Crystal	Space group	Case	Method	Result	lab value
FrK3Br4	Cmmm	-	HISS+SOC	min. optical phonon freq. at Γ (imag. as negative) 32.59 1/cm	-
LaAgN	P4/nmm	-	PET-MAD-S 1.6 (machine-learned potential)	min. optical phonon freq. at Γ (imag. as negative) 70.25 1/cm	-
rock-salt silver monochloride	-	under uniaxial strain of +0.8% in the [111] direction	DFT-r2SCAN	min. optical phonon freq. at Γ (imag. as negative) 114.0 1/cm; one-third of the trace of the high-frequency dielectric tensor 4.521; direction-averaged n(0) 2.126; refractive index difference n_e − n_o 0.007	unstrained AgCl (Fm-3m): electronic permittivity 4, refractive index 2.071 (at 589.3 nm)
Si4GeSn3	Cmm2	-	SevenNet-0 (machine-learned potential)	min. optical phonon freq. at Γ (imag. as negative) 58.32 1/cm	-
alpha-stannous sulfide	-	-	DFT-PBEsol	min. optical phonon freq. at Γ (imag. as negative) 37.91 1/cm	-
CrB-type scandium monosilicide	-	-	DFT-r2SCAN	min. optical phonon freq. at Γ (imag. as negative) 192.1 1/cm	-
TlBiSTe	R3m	-	DFT-HSE06	min. optical phonon freq. at Γ (imag. as negative) 38.47 1/cm	-
ScHfTaO6	P42nm	ε = +4.5% along [100], all other strain components zero	DFT-PBEsol	min. optical phonon freq. at Γ (imag. as negative) 54.22 1/cm; one-third of the trace of the high-frequency dielectric tensor 5.121; direction-averaged n(0) 2.263	-
RbNa2Sc3Se6	Cm	-	DFT-r2SCAN	min. optical phonon freq. at Γ (imag. as negative) 79.61 1/cm	-
MgNi4Sb	F-43m	-	PET-OMat-S (machine-learned potential)	min. optical phonon freq. at Γ (imag. as negative) -33.56 1/cm	-
MgZn3S3Se	R3m	-	DFT-PBEsol	min. optical phonon freq. at Γ (imag. as negative) 80.14 1/cm; c-axis phonon thermal conductivity κ_ph at T = 300 K 14.16 W/m-K	-
ordered Ga0.25Al0.75P	P3m1	lattice fixed to that of GaAl3As4	DFT-PBEsol	min. optical phonon freq. at Γ (imag. as negative) 74.71 1/cm; one-third of the trace of the high-frequency dielectric tensor 9.317; direction-averaged n(0) 3.052	-
AgIrS2	P-3m1	-	HISS	min. optical phonon freq. at Γ (imag. as negative) -26.21 1/cm	-
silicon(IV) oxide (SiO2)	Cc	(010) biaxial strain, ε = +1.6%	DFT-PBEsol	min. optical phonon freq. at Γ (imag. as negative) 21.25 1/cm; one-third of the trace of the high-frequency dielectric tensor 2.186; direction-averaged n(0) 1.478	unstrained SiO2 (amorphous): electronic permittivity 2.098 (extrapolated from visible refractive index, refractive index dispersion); unstrained SiO2 (tridymite, Cc): refractive index 1.47 (at 589 nm, average over directions)
CsRb2Au3	P4/mmm	-	DFT-PBEsol	min. optical phonon freq. at Γ (imag. as negative) 29.97 1/cm	-
Ag3TaS3Te	R3m	-	PET-MAD-S 1.6 (machine-learned potential)	min. optical phonon freq. at Γ (imag. as negative) 29.67 1/cm; orientation-averaged phonon thermal conductivity at 300 K 0.768 W/m-K; basal-plane (⊥ c) lattice thermal conductivity at T = 300 K 0.792 W/m-K; c-axis phonon thermal conductivity κ_ph at T = 300 K 0.718 W/m-K; orientation-averaged phonon thermal conductivity at 300 K for isotopically pure material 0.768 W/m-K	-
half-Heusler YNiBi	-	2 GPa	DFT-PBEsol	min. optical phonon freq. at Γ (imag. as negative) 158.7 1/cm; orientation-averaged phonon thermal conductivity at 300 K 9.914 W/m-K; orientation-averaged phonon thermal conductivity at 300 K for isotopically pure material 10.02 W/m-K	-
Sn3InO	Pm-3m	(001) biaxial strain, ε = -2%	DFT-r2SCAN	min. optical phonon freq. at Γ (imag. as negative) -222.9 1/cm	-
HfTeH2	R3m	-	PET-MAD-S 1.6 (machine-learned potential)	min. optical phonon freq. at Γ (imag. as negative) 141.0 1/cm	-
Co5Al4Ge	P4/mmm	under uniaxial strain of -0.5% in the [001] direction	DFT-PBEsol	min. optical phonon freq. at Γ (imag. as negative) 92.26 1/cm	-
nickel(II) stannate (NiSnO3)	R-3	under uniaxial strain of -1.5% in the [11-20] direction	rigid-ion Morse (force field)	min. optical phonon freq. at Γ (imag. as negative) 147.4 1/cm	-
nickel metasilicate (NiSiO3)	R-3	under uniaxial strain of -0.75% in the [0001] direction	MACE-MPA-0 (machine-learned potential)	min. optical phonon freq. at Γ (imag. as negative) 164.1 1/cm	-
TiRh2In	Fm-3m	-	DFT-HSE06	min. optical phonon freq. at Γ (imag. as negative) 145.3 1/cm	-
CaZnF5	C2/c	lattice fixed to that of SrZnF5	PET-MAD-S 1.6 (machine-learned potential)	min. optical phonon freq. at Γ (imag. as negative) 81.73 1/cm	-